BaCa10Mg2 in Fmmm was studied in DFT-r2SCAN, where its colour parameter L* equals 88, its CIELAB a* equals 2, its CIELAB yellow-blue coordinate b* equals 6 and its chroma C* equals 6. Within DFT-PBEsol, MgRhCuSn in F-43m is found to have a lowest zone-centre optic mode frequency (negative when imaginary) of 104.1 1/cm. Within DFT-HSE06, ZrTeS4 in P2/m is found to have a calculated energy gap of 1.48 eV. Li2CuSiS4 in Pmn2_1 was studied in DFT-r2SCAN, where its electron effective mass equals 9.40 m0. Within AFQMC on cohesion (with the RPA's size correction), YAl(BO3)2 in R-3 is found to have a cohesive energy from auxiliary-field quantum Monte Carlo of 6.87 eV/atom and a correlation fraction of the cohesive energy (E_coh^corr/E_coh) of 27 %. Within r2SCAN with HSE06 band edges, O-site N in HfAs8O18 in C2/c (8f site at (0.05, 0.46, 0.15)) is found to have a ZPL energy for electron capture by the 0 charge state of 3.48 eV, a Franck–Condon shift for electron capture at charge 0 of 1.48 eV, an average vibrational quantum for electron capture by a centre of charge 0 of 53 meV, a Huang–Rhys factor (lower bound) for electron capture in the 0 charge state of 28.1, a classical electron capture barrier for charge state 0 of 0.67 eV and a PL band maximum ħω_max for radiative capture of a CBM electron in charge state 0 of 2.00 eV. LiP in P2_1/c was studied in r2SCAN + SOC (remark: The undoped crystal's own electrons and holes change the coefficient by 10 μV/K or more up to 10¹⁸ per cm³ at 900 K, and the second set's often at heavier doping and lower temperature too. Those values hang on the gap, and on giving electrons and holes the same relaxation time. r2SCAN usually makes a gap too narrow. HSE06 gives these bands a gap of 1.49 eV), where its Seebeck coefficient at zero doping and T = 600 K equals 48 μV/K. Within r2SCAN+rVV10 shifted to the HSE06 gap, Li2Ba2BiP in P-6m2 is found to have a calculated E_onset − Eg of 0.31 eV, a photon energy hν at the 10 per micron onset of direct absorption of 1.97 eV, a linear absorption coefficient (direct transitions, 589 nm) of 19 per μm and an ideal solar cell efficiency for a 0.5 μm thick absorber with direct absorption only of 23.5 %. Within DFT-r2SCAN, CaAgF4 in I4/mcm is found to have a mean vibrational wavenumber of the Ag sublattice of 151 1/cm, a mean vibrational wavenumber of the Ca sublattice of 221 1/cm and a mean vibrational wavenumber of the F sublattice of 268 1/cm. ZrNb3Zn8 in P3m1 was studied in DFT-r2SCAN, where its largest sphere-integrated spin magnetic moment equals 0.74 μB. LaRh2P in Cmcm was studied in DFT-r2SCAN, where its E_form equals -1.16 eV/atom. When HfO2 (P21/c) is measured, the highest zone-centre phonon is 773 cm⁻¹ (Raman scattering). ferroelectric orthorhombic HfO2 was studied in DFT-r2SCAN (remark: without LO-TO splitting), where its ω_max(Γ) equals 742 1/cm.